Calculated properties

We ran r2SCAN meta-GGA on beta-gallium(III) selenide (Cc, monoclinic) and found that its gap slope with pressure is 48.6 meV/GPa, its theoretical gap slope with log volume is -1.66 eV, its theoretical least direct gap slope with log volume is -1.66 eV and its hydrostatic bulk modulus is 34.2 GPa. In experiments on Ga2Se3 (Cc), the bulk modulus is 51 GPa (powder, high-pressure X-ray diffraction).